HfCrGe in Pnma by r2SCAN → absolute local spin moment on Cr including SOC 2.82 μ_B
A15 Ta3Sb, (110)-oriented surface by PBEsol → vacuum work function 4.30 eV
Co11Si28 in R-3m by r2SCAN → bulk elastic modulus 167 GPa
potassium hexabromostannate(IV) (K2SnBr6) in Fm-3m, on the lattice of K2SnCl6 by SCAN → electron effective mass 0.24 m_e
W2NiPt in Pmmm by r2SCAN → D(E) averaged from about 0.2 eV below to about 0.2 eV above EF 0.679 states/eV per atom, mean Fermi velocity ⟨vF⟩ 3.897 10⁵ m/s, arithmetic mean of the Voigt and Reuss shear moduli 97.74 GPa, Hill-averaged Young's modulus 264.3 GPa, Poisson's ratio (Voigt–Reuss–Hill average) 0.352, polycrystalline longitudinal sound velocity 4.873 km/s
scandium dioxide (ScO2) in C2/m by r2SCAN+rVV10 → formation energy -3.22 eV per atom
cubic CdTe (110)/cubic InSb (110) junction by r2SCAN+rVV10 with dielectric-dependent hybrid r2SCAN band edges (remark: this method missed its lab check) → CBO (film − the substrate) 0.63 eV
HfZr2Zn6 in P6/mmm by r2SCAN → DOS at the Fermi level 0.66 per eV per atom
Ra2CmO4 in Pbam by HSE06 → theoretical band-gap energy 1.63 eV
Fd-3m Mg2GeO4(111) on R-3m RbLuO2(0001) by r2SCAN+rVV10 → interfacial work of separation 0.770 J m-2, minimum distance across the interface d_min 2.04 Å, interface dipole 2.00 eV
stannite copper zinc tin sulphide by HSE06+SOC → conductivity-to-relaxation-time ratio (undoped, a direction, 600 K) 6.5e-05 ×10¹⁸ per Ω m s, conductivity-to-relaxation-time ratio (undoped, a direction, 900 K) 0.0053 ×10¹⁸ per Ω m s, intrinsic c-axis conductivity per unit relaxation time (σc/τ) at T = 600 K 6.2e-05 ×10¹⁸ per Ω m s, intrinsic c-axis conductivity per unit relaxation time (σc/τ) at T = 900 K 0.0050 ×10¹⁸ per Ω m s
Cu2CdGeTe2Se2 in C2 by r2SCAN+rVV10 → shear modulus 23 GPa, modulus of elasticity 62 GPa
copper aluminum selenide (CuAlSe2) in Pmm2 by r2SCAN → theoretical band-gap energy 1.20 eV; vs observed: CuAlSe2 (I-42d): band gap 2.5 eV (optical absorption and thermoreflectance)
C4H5ClN2O4 in P2_1/c, at 1.5 GPa by HSE06+D3 → theoretical lowest direct band-gap energy E_dir 4.817 eV
RbK2UTe4 in P2/m by r2SCAN+rVV10 shifted to the HSE06 gap → refractive index n (λ → ∞) 2.58, optical permittivity ε_opt 6.65, refractive index n (λ = 589 nm) 2.47, static electronic birefringence 0.413, Δn at 589 nm 0.421, direct absorption onset at α = 1 μm⁻¹ 1.05 eV
Rb2SeF4Br2 in I4/mmm, neutral interstitial Se (Se_i), 36-atom cell by PBE0 → theoretical width of the largest electronic gap close to EF 3.219 eV, theoretical energy gap between occupied and unoccupied states 3.219 eV